Calculations on Bi2Te3 in P-3m1 with r²SCAN+rVV10 yield a Bader volume averaged over Bi sites of 27.0 Å³ and a Bader volume averaged over Te sites of 41.4 Å³.
With rev-vdW-DF2, we obtain for rhombohedral lead metastannate (PbSnO₃) in R3̄c a computed E_g^dir of 2.163 eV. As measured, PbSnO3 (Fd-3m) has a band gap of 2.8 eV (powder, UV-vis diffuse reflectance).
Calculations on a vacant selenium site in monoclinic RuAsSe in P2₁ (site at 0.35 0.88 0.88, multiplicity 2, Wyckoff letter a) with r²SCAN with HSE06 band edges (remark: further charges may be stable) yield a number of unpaired electrons per defect of charge 0 of 0.00, a number of unpaired electrons per defect of charge -1 of 1 and a number of unpaired electrons per defect of charge -2 of 2.
Calculations on negative charge carriers (e⁻) in tetragonal Ba₂HfSe₂S₂ in I4/mmm with HSE06 with spin–orbit coupling yield a peak relaxation-time-normalized power factor at room temperature of 7.1 ×10¹⁰ W/(m K² s), a peak relaxation-time-normalized power factor at 600 K of 14 ×10¹⁰ W/(m K² s) and a peak relaxation-time-normalized power factor at 900 K of 20 ×10¹⁰ W/(m K² s).
With HSE06, we obtain for monoclinic CuMgMn₃O₈ in C2/m a max. abs. magnetic moment per Mn atom (within atomic spheres) of 2.69 μB and a max. abs. magnetic moment per Cu atom (within atomic spheres) of 0.76 μB.
With PBEsol+DMFT at 600 K with a fixed double counting, we obtain for orthorhombic Zr₇Mn₂Ru₂AlO₂ in Imm2 (double counting: fixed, bands: pbesol, kelvin: 600) a share of the density of states projected onto magnetic ions at the poorer gap edge in dynamical mean-field theory (0 if there is no gap or a wide band sets it) of 0.00 %.
Calculations on tetragonal Hf₃Zr₃Ru₄Ir₂ in P4/mmm ((1,1) superlattice) with SevenNet-0 (machine-learned potential) yield a C44 of 35.16 GPa, a Voigt-Reuss-Hill Poisson ratio ν_VRH of 0.451, an aggregate compressional wave velocity V_P of 4.168 km/s, a polycrystalline transverse sound velocity of 1.245 km/s and a Debye temperature from elastic constants of 162.4 K.
Calculations on the (101) surface of tetragonal Ti₂Pt₂AlSb in I4̄2d (Pt-terminated, with TiSb beneath, from the bulk band edges) with r²SCAN yield a conduction band minimum below the vacuum level of 3.70 eV.
Calculations on hexagonal Hf₂ZnN in P6₃/mmc (under 6 GPa pressure) with HSE06 yield a lowest ω_opt(Γ) (< 0 if imaginary) of 50.37 1/cm.
Calculations on orthorhombic BaAu₁₀In in Pmmm with r²SCAN yield an interband imaginary permittivity ε″ at 3 eV of 9.6 and an interband imaginary permittivity ε″ at 5 eV of 5.0.
With r²SCAN shifted to the HSE06 gap, we obtain for qatranaite (CaZn₂(OH)₆·2H₂O) a refractive index along c* at a wavelength of 589 nm of 1.56, a n (E ∥ b, λ = 589 nm) of 1.57 and a n_a(589 nm) of 1.58.
Calculations on the (100) surface of orthorhombic Ta₃Mo in Pmma (4.6 Å slab) with GGA-PBEsol yield a surface formation energy of 2.79 J m⁻².
With r²SCAN, we obtain for monoclinic Y₄Ta₂Si₃C₃ in C2/c a Bader volume averaged over Y sites of 15.0 Å³, a Bader volume averaged over Ta sites of 14.2 Å³, a Bader volume averaged over Si sites of 24.9 Å³ and a Bader volume averaged over C sites of 15.7 Å³.
Calculations on a neutral Ir vacancy in Ca2Ir2B in Immm (Ir-rich) with r²SCAN yield a defect formation energy (no ionic relaxation) of 2.25 eV and a change in total magnetic moment of 0.0 μB.
Calculations on monoclinic PdCu₄Si in C2/m with r²SCAN yield a second-order elastic constant C11 of 253 GPa, a second-order elastic constant C12 of 113 GPa, a second-order elastic constant C13 of 136 GPa, a second-order elastic constant C22 of 227 GPa, a second-order elastic constant C23 of 151 GPa and a second-order elastic constant C33 of 243 GPa.
With r²SCAN+rVV10, we obtain for monoclinic BiSc₆Te₅ in C2/m a ρ × λ (worst axis) of 18.0 ×10⁻¹⁶ Ω m².
Calculations on ZnSnAsP in I212121 with r²SCAN yield a single-axis rms displacement u_rms (Zn, 0 K) of 0.048 Å, a single-axis rms displacement u_rms (Sn, 0 K) of 0.038 Å, a single-axis rms displacement u_rms (As, 0 K) of 0.041 Å and a single-axis rms displacement u_rms (P, 0 K) of 0.049 Å.
With r²SCAN+rVV10, we obtain for orthorhombic Ba₂PdS₃ in Immm a bare intraband plasma frequency ħω_p of 1.45 eV, a lowest bare plasma energy over all polarisations of 0.44 eV, a lowest plasmon frequency of 11.22 eV, an interband absorption onset energy of 0.56 eV, a solar absorptance of an opaque sample of 77 % and a luminous transmittance of a 10 nm thick film of 73 %.
Calculations on a carbon-on-nitrogen substitution in tetragonal Ba₂ZnN₂ in I4/mmm with r²SCAN with HSE06 band edges yield a FWHM at room temperature of the luminescence from hole capture by a centre of charge -1 of 0.36 eV.
Calculations on SrNb3O7N in Cm with r²SCAN yield a m*_DOS (electrons) of 5.0 m0, a N_c at room temperature of 2.8e+20 cm^-3, a ΔE to next CB of 0.31 eV, an effective hole mass of 11 m0, a density of states effective mass of holes of 10 m0 and a N_v at room temperature of 7.9e+20 cm^-3.
Calculations on negative charge carriers (e⁻) in orthorhombic Bi₃ScO₇ in C222₁ with r²SCAN with spin–orbit coupling (remark: The undoped crystal's own electrons and holes change the coefficient by 10 μV/K or more up to 10²⁰ per cm³ at 300 K, up to 10²¹ at 600 K and up to 10²¹ at 900 K, and the second set's often at heavier doping and lower temperature too. Those values hang on the overlap, and on giving electrons and holes the same relaxation time. r2SCAN can close a real gap. HSE06 gives these bands a gap of 0.12 eV) yield a thermopower S with 1e+18 carriers/cm³ at room temperature of -71 μV K⁻¹, a thermopower S with 1e+19 carriers/cm³ at room temperature of -74 μV K⁻¹, a thermopower S with 1e+20 carriers/cm³ at room temperature of -92 μV K⁻¹ and a thermopower S with 1e+21 carriers/cm³ at room temperature of -37 μV K⁻¹.
Calculations on rhombohedral magnesium cyanamide (MgCN₂) in R3̄m (uniaxial strain ∥ [0001]: +1%, transverse dimensions constant) with GGA-PBEsol yield a ΔE vs. the undeformed cell of 1.136 meV/atom and a σ (uniaxial, tension positive) of 3.747 GPa.
With r²SCAN, we obtain for tetragonal DyRh₂B₂C in I4/mmm (remark: metallic, and in good metals electrons carry most of the heat) a bulk-to-shear modulus ratio of 3.97, a longitudinal speed of sound of 5.63 km/s, a shear sound velocity of 2.45 km/s, an average sound velocity of 2.76 km/s, a Debye temperature of 357 K and a minimum lattice thermal conductivity κ_min of 1.1 W/mK.
Calculations on Pnma IrGe (011) grown on P2₁/c Ba₃As₁₄ (011) with r²SCAN+rVV10 (remark: this method failed a lab check: work of separation) yield an interface separation energy of 0.80 J m⁻².